Simulation summary

compound; space group; case; method; remark; calculated smallest valence-to-conduction band gap at the same k-point [eV]; experiment
antifluorite Na2Se; Fm-3m; +3% uniaxial strain along [001], other dimensions held; GW (G0W0@PBE); -; 3.506; -
Ge3Si3N8; P-6, no. 174; -; HSE03; -; 4.283; -
beryllium zinc sulfide (BeZnS2); P3m1, no. 156; (0001)-plane biaxial strain: -3%; GW (G0W0@PBE); -; 4.364; -
anti-CdCl2-type Cs2O; R-3m, no. 166; at a pressure of 1.5 GPa; DFT (PBEsol); -; 2.122; Cs2O (R-3m) at ambient pressure: smallest direct gap 2.2 eV (powder, 4.2 K, optical absorption)
wurtzite SiC; -; (10-10)-plane biaxial strain: -1.5%; HSE06@PBE; -; 5.002; unstrained SiC (3C, F-43m): smallest direct gap 6.0 eV (298 K)
phase III KNO3; -; at a pressure of 4 GPa; GW (G0W0@PBE); -; 6.855; -
SnGeSe2; Pmc21, no. 26; -; rSCAN; -; 1.164; -
antifluorite Na2Te; -; -; r2SCANh; -; 3.183; -
Ga4P2AsSb; Amm2, no. 38; under uniaxial strain of +1.5% in the [100] direction; PBEsol+D3(BJ); doubtful: the gap is so narrow that the bands may be crossed or inverted; 0.069; -
β-PtO2; Pnnm; -1.2% biaxial strain in the (001) plane; HSE06@PBE; -; 1.962; -
AlBN2; P-3m1, no. 164; at a pressure of 0.5 GPa; PBE0@PBE; -; 4.190; -
Al3PSb2; I-4m2, no. 119; -; DFT (PBEsol); -; 0.771; -
bismuth tungsten oxide (Bi2WO6); Aea2, no. 41; -; HSE06@PBE; -; 3.375; -
NaN3; R-3m; +3% uniaxial strain along [0001]; HSE06@PBE; -; 5.608; -
cesium lead chloride (Cs2PbCl6); Fm-3m, no. 225; (001)-plane biaxial strain: +2.4%; hybrid DFT (HSE06); -; 2.553; -
silver indium gallium oxide (Ag2InGaO4); P2/m, no. 10; -; GW (G0W0@PBEsol); -; 1.580; -
cubic BaSnO3; Pm-3m, no. 221; at a pressure of 20 GPa; DFT (PBE); -; 2.353; BaSnO3 (cubic perovskite, Pm-3m) at ambient pressure: smallest direct gap 3.57 eV (single crystal, 300 K, STEM-EELS)
zinc-blende ZnS; F-43m, no. 216; at a pressure of 6 GPa; B3LYP; -; 3.953; ZnS (sphalerite, F-43m) at ambient pressure: band gap 3.6 eV (at Γ)
zinc selenide (ZnSe); -; at a pressure of 3 GPa; GW (G0W0@PBE); -; 2.598; ZnSe (zincblende, F-43m) at ambient pressure: band gap 2.67 eV
Zr3Ge3N8; R3, no. 146; -; r2SCAN+rVV10; -; 1.567; -
hexagonal CdSe; -; (0001)-plane biaxial strain: -2%; HSE06@PBE; -; 1.406; unstrained CdSe (hexagonal, P63mc): band gap 1.74 eV
strontium bismuth oxide (SrBi2O6); P-31m, no. 162; cell parameters taken from SrSb2O6; DFT (PBEsol); -; 2.158; -
B1 RbBr; -; ε_biax = +3% in the (110) plane, all other strains zero; DFT (LDA); -; 3.991; unstrained RbBr (rocksalt, Fm-3m): band gap 7.4 eV
Hf2SnGeO8; C2/m; -; DFT (PBEsol); -; 2.071; -